We ran HSE06 on K3PuSb2Te6 (space group C2/m) and found that its computed direct gap E_g^dir is 1.97 eV.
We ran r2SCAN on C14 NbMn2 and found that its incompressibility is 112 GPa.
When Sr2IrZnH (space group R3m) is calculated with rev-vdW-DF2, the volume is 25 Å3/atom.
We ran PBEsol on Sn5Si3 (space group P-4m2) and found that its volume is 28 Å3/atom.
We ran HSE06 on Na9CeSi4S12 (space group C2) and found that its computed band-gap energy is 3.5 eV.
When Gd3BiO7 (space group P-1) (at 600 K) is calculated with r2SCAN, the third-order force as a percentage of the second-order force for classical thermal displacements is 21, the percent of heat-carrying phonon scattering due to four-phonon processes is 18 and the coherence contribution to lattice thermal conductivity in percent is 34.
We ran r2SCAN on Ag3(SeO4)F (space group P-43m) and found that its Ag-projected ⟨ω_ph⟩ is 69 cm⁻¹, its Se-projected ⟨ω_ph⟩ is 321 cm⁻¹, its O-projected ⟨ω_ph⟩ is 412 cm⁻¹ and its F-projected ⟨ω_ph⟩ is 180 cm⁻¹.
We ran r2SCAN+SOC on W on the Zr site (W_{Zr}) (next to 6 C) in Zr8In2C3N3 (space group P-3m1) (1/24 substitution) and found that its mean density of states in a window of roughly ±0.4 eV centred on E_F is 0.284 states/eV per atom.
We ran r2SCAN+rVV10 on C24H24N2O2 (space group P-1) and found that its carbon 2p occupation number per atom is 2.8, its carbon 2p band centre (filled states only, valence band top at zero) is -4.33 eV, its hydrogen 1s occupation number per atom is 0.7, its hydrogen 1s band centre (filled states only, valence band top at zero) is -5.23 eV, its oxygen 2p occupation number per atom is 4.7 and its oxygen 2p band centre (filled states only, valence band top at zero) is -2.58 eV.
We ran r2SCAN on RhPtZnIn (space group F-43m) and found that its minimum Pt–Zn interatomic distance is 2.72 Å and its minimum Rh–In interatomic distance is 2.72 Å.
We ran r2SCAN+rVV10 with HSE06 band edges on AuSn(0001) [P6_3/mmc]/calcium uranate (01-12) [R-3m] (remark: this method failed a lab check: a barrier's change between two metals on one substrate) and found that its electron barrier height is 0.50 eV and its hole barrier height is 3.08 eV.
When BaSnSe2F (space group P4/nmm) is calculated with r2SCAN+rVV10, the ω_p is 2.73 eV, the RMS Fermi velocity is 4.92 ×10⁵ m/s, the interconnect figure of merit ρλ is 33.8 ×10⁻¹⁶ Ω m², the smallest principal plasma frequency is 0.09 eV, the plasma frequency along the direction where it is highest is 3.34 eV and the best-axis ρλ is 22.5 ×10⁻¹⁶ Ω m².
We ran r2SCAN+rVV10 on InSnTe (space group R-3m) and found that its root-mean-square displacement of In along one axis at 0 K is 0.046 Å, its root-mean-square displacement of Sn along one axis at 0 K is 0.046 Å and its root-mean-square displacement of Te along one axis at 0 K is 0.045 Å.
When C2/c SrGeO3(11-1) on P3121 Se(10-10) is calculated with r2SCAN+rVV10 with HSE06 band edges, the band offset VBM(SrGeO3) − VBM(Se) is -2.50 eV and the band offset CBM(SrGeO3) − CBM(Se) is 1.20 eV.
We ran r2SCAN shifted to the HSE06 gap on Ca2LaGeS4Cl3 (space group Cmc21) and found that its optical absorption edge at 1 μm⁻¹ (direct transitions only) is 3.84 eV, its computed absorption onset energy minus bandgap is 0.26 eV, its optical absorption edge at 10 μm⁻¹ (direct transitions only) is 4.12 eV, its linear absorption coefficient (direct transitions, 589 nm) is 0.00 per μm and its theoretical maximum power conversion efficiency of a 0.5 μm thick solar cell from direct absorption is 0.2 %.
When Ti2NbPd (space group P4/mmm) is calculated with r2SCAN, the CIE L* is 82, the CIE a* is -1, the b* (CIELAB color) is 10 and the C*_ab is 10.
We ran r2SCAN on BaF3 (space group Pmmn) and found that its pressure derivative of the band gap is -15.4 meV/GPa, its computed ∂E_g/∂(ln V) is 0.89 eV, its computed a_V (lowest direct gap) is 0.71 eV, its logarithmic volume derivative of the magnetic moment is 0.10 and its bulk modulus −V(∂P/∂V) is 57.7 GPa.
We ran r2SCAN+rVV10 on Y2PoSe2 (space group Immm) and found that its average Bader charge of Y is 1.92 e, its average Bader charge of Po is -1.20 e and its average Bader charge of Se is -1.32 e.
When SnGeSi4 (space group P3m1) (at a pressure of 1 GPa) is calculated with r2SCAN, the lattice parameter a is 3.985 Å, the lattice parameter c is 9.809 Å, the ρ_calc is 3.739 g/cm3, the average distance from each atom to its closest neighbor is 2.401 Å, the smallest first-neighbour distance of germanium is 2.403 Å and the maximum first-shell bond length around germanium is 2.427 Å.
When Fe7CoAlSn (space group R3m) (compare: mixture) is calculated with LDA against the same mixture relaxed again, the LDA decomposition energy (compound minus competing-phase mixture) is 8 meV atom⁻¹.
When In6ReO12 (space group R-3) is calculated with r2SCAN, the zz component of the In electric-field-gradient tensor in its principal axis system is -15.4 ×10²¹ V/m², the η_Q(In) is 0.55, the unsigned quadrupole coupling constant (QCC) of In is 288 MHz, the highest nuclear quadrupole resonance frequency of indium is 46.8 MHz, the zz component of the Re electric-field-gradient tensor in its principal axis system is -23.5 ×10²¹ V/m² and the η_Q(Re) is 0.00.
When Fe12CoGe3 (space group Pm-3m) is calculated with PBEsol, the spin-resolved plasma frequency (majority channel) is 2.6 eV, the majority-spin DOS at E_F is 0.27 per eV per atom, the EPC constant λ (majority spin) is 0.17, the λ_tr (majority spin) is 0.17, the spin-resolved plasma frequency (minority channel) is 1.9 eV and the density of states at the Fermi energy in the minority spin channel is 0.90 per eV per atom.
We ran HSE06 on P-4m2 Si3Ge(112) [diamond structure (110)] on Fd-3m Ge(110) (remark: not checked against measurements) and found that its band offset VBM(Si3Ge) − VBM(Ge) is -0.61 eV and its band offset CBM(Si3Ge) − CBM(Ge) is -0.48 eV.
When Zn2VN3 (space group Cmc2_1) (start: r²SCAN) is calculated with G0W0 from r2SCAN, the minimum direct G0W0 band gap (r2SCAN starting point) is 2.58 eV and the energy difference between the lowest direct and fundamental quasiparticle gaps (G₀W₀, r²SCAN starting point) is 0.21 eV. When Zn2VN3 (alloy, P63mc) is measured, the band gap is 2.15 eV (film, optical transmittance edge).